When cubic NaPF6 (No. 225) is calculated with r2SCAN, the volume per atom is 15 Å³ per atom. Experimentally, it has a volume of 13.79 Å³/atom (diffraction).